First-principles data

## Ti2BiSb3 in Fmm2, (001)-plane biaxial strain: +1%
PET-OMAD-S (machine-learned potential) results
volume: 22.0 Å³ per atom

## YPtCuSi2 in I-4m2
r2SCAN results
volume: 16.3 Å³ per atom

## Y5ZrRh6 in Immm
r2SCAN results
volume: 19.6 Å³ per atom

## Cs3HoF6 in C2/m
r2SCAN results
volume: 23.6 Å³ per atom

## CaPb4Se5 in I4/mmm
r2SCAN+rVV10 results
volume: 28.4 Å³ per atom

## Rb2AsI5 in I4mm
r2SCAN results
volume: 47.0 Å³ per atom

## ordered Ba0.25Ca0.75Te in P4/mmm
HSE06 results
volume: 35.6 Å³ per atom

## InSb3S2Te4 in Pm
r2SCAN+D3(BJ) results
volume: 29.9 Å³ per atom

## 2H-WSe2 in P63/mmc, ε_[0001] = -2%, uniaxial
LDA results
volume: 19.2 Å³ per atom
experiment: unstrained WSe2 (P63/mmc): volume 20.26 Å³/atom (diffraction)

## LaRu2RhB2 in Cmmm
r2SCAN results
volume: 13.6 Å³ per atom

## BaAuIn3 in I4mm
PET-MAD-S 1.6 (machine-learned potential) results
volume: 27.8 Å³ per atom

## HfTe in I41md
r2SCAN results
volume: 23.5 Å³ per atom

## Pb2IF3 in Cmcm
r2SCAN results
volume: 24.6 Å³ per atom

## TiPdNi4 in F-43m, ε_[001] = -2.4%, uniaxial
PET-OMat-S (machine-learned potential) results
volume: 12.2 Å³ per atom

## VW4C3 in I4/mcm
PET-OMAD-S (machine-learned potential) results
volume: 11.2 Å³ per atom

## Dy5CoSb2 in Pnma
r2SCAN+rVV10 results
volume: 25.7 Å³ per atom

## CaAgSb in F-43m
HSE06 results
volume: 26.3 Å³ per atom
experiment: CaAgSb (Pnma): volume 24.75 Å³/atom (diffraction)

## Be(NO3)F in R32
r2SCAN+rVV10 results
volume: 19.0 Å³ per atom

## ScPdGa5 in P4/mmm
MS1 results
volume: 17.1 Å³ per atom

## Nb3Be2Si2 in Immm
r2SCAN results
volume: 13.6 Å³ per atom

## CaBr2·6H2O in P321
r2SCAN+rVV10 results
volume: 10.4 Å³ per atom
experiment: volume 11.04 Å³/atom (diffraction)

## TiZrN2 in C2/m, +0.8% uniaxial strain along [010]
r2SCAN results
volume: 10.9 Å³ per atom

## Pb4SnSe3Te2 in R3m, (11-20)-plane biaxial strain: -1.5%
r2SCAN results
volume: 30.5 Å³ per atom

## W5Ag in Cmmm, (001)-plane biaxial strain: +1%
EAM (force field) results
volume: 16.6 Å³ per atom